[DFT-r2SCAN] Ba3Pt2O9 (#167): resistivity times mean free path along worst axis = 286 ×10⁻¹⁶ Ω m², spin polarisation of current = -100 %
[DFT-r2SCAN] BaSrAgAu (#216): states at Fermi level with spin-orbit coupling = 0.69 per eV per atom
[DFT-r2SCAN] Ba2Pt4AgZn3 (#115): resistivity times mean free path along worst axis = 43.9 ×10⁻¹⁶ Ω m²
[DFT-r2SCAN] CaYPtGa (#38): reflectance (450 nm) = 45 %, reflectance (550 nm) = 51 %, reflectance (633 nm) = 63 %, reflectance (650 nm) = 64 %
[MS1] orthorhombic MnCoSi (#62), +3% (001) biaxial strain, out-of-plane dimension fixed: density of states within about 0.4 eV of the Fermi level = 0.359 states/eV per atom, spin polarisation near the Fermi level = -20.59 %, largest spin moment on one atom = 3.344 μB [measured: unstrained MnCoSi (Pnma): ordered moment 2.2 μB (powder, for Mn, neutron diffraction)]
[HISS] InTe (Fm-3m), -3% uniaxial strain along [111], other dimensions held: calculated band gap = 0.0 eV [measured: unstrained InTe (tetragonal TlSe-type, I4/mcm): band gap 0.4 eV (77 K, scanning tunnelling spectroscopy)]
[r2SCAN+U] CaTiO(PO4) (#15): Curie Weiss temperature = -1.4 K
[r2SCAN+rVV10] Cs3Tb2Br9 (#167): volume = 36 Å³ per atom [measured: volume 36.05 Å³/atom (diffraction)]
[r2SCAN+rVV10] C16H18 (#15): mean Bader charge (C) = -0.01 e, mean Bader charge (H) = 0.01 e
[DFT-HSE06] Cu3SeS2 (Cmcm): calculated band gap = 0.0 eV
[DFT-r2SCAN] AgRhTeO6 (#163): shear modulus = 24.1 GPa, Young's modulus = 66.5 GPa, Poisson ratio = 0.38, density = 6.50 g/cm³, hydrostatic bulk modulus = 75.7 GPa, universal anisotropy index = 13
[DFT-r2SCAN] Li4Sr3Si2N6 (#12): gap slope with pressure = 9.2 meV/GPa, calculated gap slope with log volume = -0.90 eV, calculated least direct gap slope with log volume = -0.97 eV, hydrostatic bulk modulus = 97.4 GPa
[TPSS] BaS3 (#113): calculated band gap = 1.7 eV [measured: BaS3 (P-421m): band gap 2.51 eV (nanostructure, diffuse reflectance)]
[DFT-HSE06] MgZnK2F6 (Fm-3m): lowest optical phonon at the zone centre (negative if imaginary) = 79.08 cm⁻¹
[DFT-r2SCAN] 2H-MoSe2, Mo 3d core level, reference: molybdenum, in space group 229: binding energy from the valence band top = 228.24 eV, binding energy shift = 0.34 eV, initial state part of the shift = 0.21 eV, screening part of the shift = 0.13 eV
[DFT-r2SCAN] V2MnNi9 (#123): unscreened plasma energy of free electrons = 2.17 eV, least unscreened plasma energy over polarisations = 1.80 eV, lowest plasmon = 10.90 eV, plasmonic quality −ε1/ε2 at 633 nm = 0.08, sunlight absorbed by an opaque piece = 32 %, daylight through a 10 nm film = 9 %
[HSE06+BSE] ZrTiHf2O8 (C222), on the lattice of ZrTiGe2O8: binding energy of the lowest direct exciton = 0.703 eV, refractive index at 589 nm with excitons = 2.123
[r2SCAN+U] ZnNiF5 (#15): electron mass (along b) = 1.5 m_e, electron mass (along [101]) = 1.7 m_e, electron mass (at 7° from [10−1]) = 21 m_e
[DFT-HSE06] Ba4PtTi2O10(100) slab (#64), outermost layer half a plane of O, subsurface 2 O and Ba4PtTi2O4, from the bulk band edges: surface ionization energy = 6.0 eV
[DFT-HSE06] Al3P2As (#8): calculated band gap = 2.1 eV
[DFT-r2SCAN] Rb2OsF6(110) slab (#225), d_slab = 12.2 Å: surface ionization energy = 4.6 eV
[PBEsol+D3] K2I3Cl (#2) (remark: doubtful: it includes the strain energy of another functional's geometry): energy of mixing from KCl2 and KI2 in the C2/m structure = 26.96 meV/atom
[DFT-r2SCAN] Hf3SiO8 (I-42m): mean electron mass = 1.80 electron masses
[r2SCAN+D3(BJ)] C2H6Zn (#14), at 3 GPa: mean electron mass = 0.90 electron masses
[DFT-r2SCAN] Ca3Sc2(SeO3)6 (#167), T = 600 K: lattice thermal conductivity = 1.1 W/(m K), isotopically pure lattice thermal conductivity = 1.1 W/(m K), lattice thermal conductivity in 100 nm grains = 1.0 W/(m K), lattice thermal diffusivity = 0.43 mm²/s, isochoric heat capacity = 2.57 MJ/(m³ K), heat capacity weighted anharmonic linewidth percent of frequency = 6.1
[DFT-r2SCAN] BaMgZnGe2 (I-4m2): states at the Fermi level per eV per atom of its element (Ba 5d) = 0.23, states at the Fermi level per eV per atom of its element (Zn 3d) = 0.006, states at the Fermi level per eV per atom of its element (Ge 4s) = 0.022, states at the Fermi level per eV per atom of its element (Ge 4p) = 0.19
[DFT-r2SCAN] LiSiB6 (Cmce): volume = 9 Å³ per atom
[rSCAN] SnHfO3 (#167): energy relative to the R3m structure = 104.2 meV/atom
[DFT-r2SCAN] AgMg(CO3)2 (#2): bulk over shear modulus = 2.12, longitudinal sound speed = 6.14 km/s, transverse sound speed = 3.31 km/s, mean sound speed = 3.69 km/s, Debye temperature = 504 K, minimum lattice thermal conductivity = 1.5 W/(m K)
[r2SCAN+rVV10 shifted to the HSE06 gap] Cu2AsBr5 (P1): refractive index at long wavelengths = 2.42, electronic permittivity = 5.85, refractive index at 589 nm = 3.40, birefringence at long wavelengths = 0.560, birefringence at 589 nm = 1.888, onset of direct absorption at 1 per μm = 2.02 eV
[DFT-r2SCAN] CdInGaSiO6 (#146): volume = 11 Å³ per atom
[r2SCAN+rVV10] C18H20N6O6 (#2): nearest neighbours (H–N) = 1.02 Å, nearest neighbours (C–H) = 1.08 Å, nearest neighbours (O–N) = 1.25 Å, nearest neighbours (C–N) = 1.33 Å, nearest neighbours (C–C) = 1.36 Å